## X1-Y₂SiO₅
r²SCAN results
electronic contribution to the dielectric constant: 3.51
lattice contribution to the static dielectric constant: 9.58
refractive index (RI): 1.87
optical anisotropy Δn: 0.030
normal-incidence reflectivity from ε∞: 0.092
electronic polarizability: 10.9 Å³ per formula unit
expt.: Y2SiO5 (C2/c): electronic permittivity = 3.16 (greatest principal value, infrared generalized ellipsometry); Y2SiO5 (phase not stated): refractive index = 1.8 (single crystal, at 420 nm)

## SnKIO₆ (space group P312)
HSE06 results
electronic contribution to the dielectric constant: 2.74
lowest optical phonon frequency at Γ: 101 cm^-1
frequency of the highest optical mode at the Γ point (LO–TO splitting included): 745 cm^-1

## MoFeLiO₄Cl (space group P2₁/m)
r²SCAN+U and HSE06 results
electronic contribution to the dielectric constant: 3.37
lattice contribution to the static dielectric constant: 5.21
refractive index (RI): 1.84
optical anisotropy Δn: 0.089
normal-incidence reflectivity from ε∞: 0.087
electronic polarizability: 13.0 Å³ per formula unit

## Bi₂O₂Se (space group I4/mmm)
B3LYP results
electronic contribution to the dielectric constant: 10.3
expt.: electronic permittivity = 13.3 (single crystal, in the basal plane, infrared reflectivity fit)

## Ba2Ca(BO3)2 (space group C2/m)
r²SCAN results
electronic contribution to the dielectric constant: 3.22
lattice contribution to the static dielectric constant: 8.56
refractive index (RI): 1.79
optical anisotropy Δn: 0.108
normal-incidence reflectivity from ε∞: 0.081
electronic polarizability: 15.5 Å³ per formula unit

## MnGeO₃ ilmenite
HSE06 results
electronic contribution to the dielectric constant: 3.87
refractive index (RI): 1.97
optical anisotropy Δn: 0.036
normal-incidence reflectivity from ε∞: 0.106
electronic polarizability: 6.11 Å³ per formula unit
expt.: MnGeO3 (orthopyroxene (enstatite type), Pbca): refractive index = 1.833 (single crystal, at 589 nm, middle principal value)

## PdK₂F₆ (space group P3̄m1)
r²SCAN results
electronic contribution to the dielectric constant: 2.45
lattice contribution to the static dielectric constant: 3.68
refractive index (RI): 1.57
optical anisotropy Δn: 0.050
normal-incidence reflectivity from ε∞: 0.049
electronic polarizability: 10.1 Å³ per formula unit

## In2GeSe4 (space group C2/m)
r²SCAN and r²SCAN+rVV10 results
remark: has imaginary modes
electronic contribution to the dielectric constant: 14.3
refractive index (RI): 3.78
optical anisotropy Δn: 0.575
normal-incidence reflectivity from ε∞: 0.338
electronic polarizability: 33.9 Å³ per formula unit
highest LO frequency of the IR-active modes: 209 cm^-1

## GaZn₂AgSe₄ (space group I4̄2m)
r²SCAN results
electronic contribution to the dielectric constant: 7.07
lattice contribution to the static dielectric constant: 2.98
refractive index (RI): 2.66
optical anisotropy Δn: 0.007
normal-incidence reflectivity from ε∞: 0.206
electronic polarizability: 30.4 Å³ per formula unit

## half-Heusler BiMgLi (space group F4̄3m)
r²SCAN and r²SCAN+rVV10 results
electronic contribution to the dielectric constant: 9.75
lattice contribution to the static dielectric constant: 4.54
refractive index (RI): 3.12
optical anisotropy Δn: 0.000
normal-incidence reflectivity from ε∞: 0.265
electronic polarizability: 13.7 Å³ per formula unit

## CdZnTeSe (space group Cc)
HSE06 results
electronic contribution to the dielectric constant: 6.72
refractive index (RI): 2.59
optical anisotropy Δn: 0.031
normal-incidence reflectivity from ε∞: 0.196
electronic polarizability: 17.6 Å³ per formula unit

## NbAg₃S₄ (space group P4̄3m)
r²SCAN and r²SCAN+rVV10 results
electronic contribution to the dielectric constant: 4.83
lattice contribution to the static dielectric constant: 0.37
refractive index (RI): 2.20
optical anisotropy Δn: 0.000
normal-incidence reflectivity from ε∞: 0.140
electronic polarizability: 28.7 Å³ per formula unit

## C₄H₄Li₂O₆ (space group C222₁)
HSE06 results
electronic contribution to the dielectric constant: 2.31
refractive index (RI): 1.52
optical anisotropy Δn: 0.091
normal-incidence reflectivity from ε∞: 0.042
electronic polarizability: 10.8 Å³ per formula unit

## Cu₂SrSiSe₄ (space group I222)
HSE06 results
electronic contribution to the dielectric constant: 6.29
refractive index (RI): 2.51
optical anisotropy Δn: 0.174
normal-incidence reflectivity from ε∞: 0.185
electronic polarizability: 28.7 Å³ per formula unit

## AgTmS₂ (space group I4₁md)
r²SCAN results
electronic contribution to the dielectric constant: 6.85
refractive index (RI): 2.62
optical anisotropy Δn: 0.130
normal-incidence reflectivity from ε∞: 0.200
electronic polarizability: 13.4 Å³ per formula unit

## WO₃ (space group P2₁/c)
HSE06 results
electronic contribution to the dielectric constant: 4.92
refractive index (RI): 2.22
optical anisotropy Δn: 0.253
normal-incidence reflectivity from ε∞: 0.143
electronic polarizability: 7.18 Å³ per formula unit
expt.: WO3 (amorphous): refractive index = 2.5 (film, at 500 nm, effective index, CVD at 200 C on Si(111), as-deposited, possibly off-stoichiometric, ellipsometry); WO3 (phase not stated): electronic permittivity = 5 (298 K, evaporated film)

## Rb₃BS₃ (space group P2₁/c)
r²SCAN and r²SCAN+rVV10 results
electronic contribution to the dielectric constant: 3.19
lattice contribution to the static dielectric constant: 3.37
refractive index (RI): 1.79
optical anisotropy Δn: 0.077
normal-incidence reflectivity from ε∞: 0.080
electronic polarizability: 20.5 Å³ per formula unit

## apatite-type Sr₅P₃O₁₂Br
r²SCAN results
electronic contribution to the dielectric constant: 2.88
lattice contribution to the static dielectric constant: 6.94
refractive index (RI): 1.70
optical anisotropy Δn: 0.009
normal-incidence reflectivity from ε∞: 0.067
electronic polarizability: 28.7 Å³ per formula unit

## calcite-type GaBO₃ (space group R3̄c)
HSE06 results
electronic contribution to the dielectric constant: 3.36
refractive index (RI): 1.83
optical anisotropy Δn: 0.089
normal-incidence reflectivity from ε∞: 0.086
electronic polarizability: 4.50 Å³ per formula unit

## IrSi₃P₂ (space group P1)
HSE06 results
electronic contribution to the dielectric constant: 13.8
refractive index (RI): 3.72
optical anisotropy Δn: 0.184
normal-incidence reflectivity from ε∞: 0.332
electronic polarizability: 19.4 Å³ per formula unit

## TiCsCl₃ (space group C2/m)
HSE06 results
electronic contribution to the dielectric constant: 3.07
refractive index (RI): 1.75
optical anisotropy Δn: 0.195
normal-incidence reflectivity from ε∞: 0.075
electronic polarizability: 13.6 Å³ per formula unit

## V₄SrBaN₈ (space group P3̄1m)
r²SCAN results
electronic contribution to the dielectric constant: 7.61
lattice contribution to the static dielectric constant: 10.5
refractive index (RI): 2.76
optical anisotropy Δn: 0.629
normal-incidence reflectivity from ε∞: 0.219
electronic polarizability: 33.9 Å³ per formula unit

## Ruddlesden–Popper TiPrNaO₄
r²SCAN results
electronic contribution to the dielectric constant: 4.19
lattice contribution to the static dielectric constant: 18.3
refractive index (RI): 2.05
optical anisotropy Δn: 0.100
normal-incidence reflectivity from ε∞: 0.118
electronic polarizability: 11.2 Å³ per formula unit

## Nb₃LiO₈ (space group P2₁/c)
revPBE results
electronic contribution to the dielectric constant: 5.35